Computed values

RbAgC2 in P4/mmm, #123 by HSE06 => lowest optical phonon at the zone centre (negative if imaginary) 44.59 cm⁻¹
In5As3Se3 in Pmm2 by r2SCAN+rVV10 => elastic constant (C44) 19.8 GPa, elastic constant (C55) 27.1 GPa, elastic constant (C66) 6.4 GPa
Sr2GaSiP in P21/m, P vacancy, in the growth that favours it most by r2SCAN+rVV10 with HSE06 band edges (remark: further charges may be stable) => formation energy with Fermi level in mid gap 0.13 eV
CsKTlGaPb2 in Pm, 2 + 2 superlattice by PET-OMat-S (machine-learned potential) => volume 39 Å³ per atom
FrBaSbS4 in P21/m by r2SCAN+rVV10 => electrons per atom (filled shells, Ba 5p) 6.0, band centre from the valence band top (filled shells, Ba 5p) -11.68 eV, electrons per atom (filled shells, Sb 5s) 1.3, band centre from the valence band top (filled shells, Sb 5s) -10.42 eV, electrons per atom (filled shells, Sb 5p) 2.6, electrons per atom (filled shells, S 3p) 4.9
Sc3O2F5 in Pnma by r²SCAN => rms displacement along one axis at 0 K (Sc) 0.040 Å, rms displacement along one axis at 0 K (O) 0.052 Å, rms displacement along one axis at 0 K (F) 0.059 Å
Co3Sb(PO4)4 in Pm, #6 by r2SCAN+U => electron density of states mass 23 m_e, effective density of conduction states at 300 K 2.8e+21 per cm³, distance to the next conduction band of its spin 0.11 eV, hole density of states mass 17 m_e, effective density of valence states at 300 K 1.8e+21 per cm³, distance to the next valence band of its spin 0.11 eV
LaCo2Ga2B in P4/mmm by GGA-PBEsol => net moment 0.2 μB per atom
MgCuAl in Cmcm by r²SCAN => plasma frequency 6.27 eV, rms Fermi velocity 9.62 ×10⁵ m/s, resistivity times mean free path 12.7 ×10⁻¹⁶ Ω m², lowest plasma frequency 5.50 eV, highest plasma frequency 6.82 eV, resistivity times mean free path along best axis 11.0 ×10⁻¹⁶ Ω m²
Ti3Ru3As2P in P-62m by r2SCAN+rVV10 => net moment 0.0 μB per atom
Sr2Rh3Ga in R-3m, #166 by r²SCAN => plasma frequency 3.80 eV, rms Fermi velocity 5.14 ×10⁵ m/s, resistivity times mean free path 18.2 ×10⁻¹⁶ Ω m², lowest plasma frequency 3.68 eV, highest plasma frequency 4.04 eV, resistivity times mean free path along best axis 17.7 ×10⁻¹⁶ Ω m²
LaIr2B2C in I4/mmm, #139, (100) slab, 9.6 Å thick film by r2SCAN+SOC => density of states within about 0.2 eV of the Fermi level 0.391 states/eV per atom
Ag2HgSiTe3Se in Cm, #8, hole transport by r2SCAN with spin–orbit coupling (remark: The undoped crystal's own electrons and holes change the coefficient by 10 μV/K or more up to 10¹⁸ per cm³ at 600 K and up to 10¹⁹ at 900 K, and the second set's often at heavier doping and lower temperature too. Those values, of which some even have their sign reversed, hang on the gap, and on giving electrons and holes the same relaxation time. r2SCAN usually makes a gap too narrow. HSE06 gives these bands a gap of 0.83 eV) => Seebeck coefficient at 900 K (doping 1e+18 per cm³) -111 μV/K, Seebeck coefficient at 900 K (doping 1e+19 per cm³) 271 μV/K, Seebeck coefficient at 900 K (doping 1e+20 per cm³) 241 μV/K, Seebeck coefficient at 900 K (doping 1e+21 per cm³) 114 μV/K
HfTaB2 in Amm2 by r²SCAN => density 13.18 g/cm³, energy above competing phases 10 meV/atom, cohesive energy 7.51 eV/atom, states at Fermi level 0.30 per eV per atom
GeTa2O6 in Cc, interstitial Ta by r2SCAN with HSE06 band edges (remark: further charges may be stable) => zero phonon line (hole capture at charge +3) 1.90 eV, relaxation energy (hole capture at charge +3) 1.00 eV, mean phonon energy (hole capture at charge +3) 61 meV, emission peak if radiative (hole capture at charge +3) 0.89 eV, emission width at 300 K (hole capture at charge +3) 0.64 eV
YNiGa2 in Cmcm by r²SCAN => volume 17 Å³ per atom [experimental value: volume 17.18 Å³/atom (diffraction)]
Li2TaNbO6 in R3, Ta vacancy by HSE06 => transition level above valence band (+3/+2) 0.63 eV, transition level below conduction band (+3/+2) 4.53 eV, transition level above valence band (0/-5) 2.42 eV, transition level below conduction band (0/-5) 2.73 eV
AsVO4 in I41/amd by LDA => mean electron mass 0.79 electron masses
KGdPdO3 in C2/m by HSE06 => net moment 1.2 μB per atom
BaFe2AsP in I4mm, #107 by r²SCAN => log moment slope with log volume 0.64, hydrostatic bulk modulus 61.7 GPa
AgCuScF6 in C2/c, #15 by r²SCAN => energy above hull 60 meV/atom, cohesive energy 4.49 eV/atom, density 4.24 g/cm³
Yb3Ge8 in P-1, #2 by r²SCAN => mean Bader charge (Yb) 1.40 e, mean Bader charge (Ge) -0.53 e
CrSbO2F6 in P-1 by r2SCAN+U+rVV10 => exfoliation energy 15.3 meV/Å², exfoliation energy 38 meV/atom, layer ionisation energy 8.91 eV
Fe2TaTe3 in P2_1/m, #11, T = 600 K by r2SCAN+rVV10 => frequency below which heat is carried (50%) 29 cm-1, frequency below which heat is carried (90%) 68 cm-1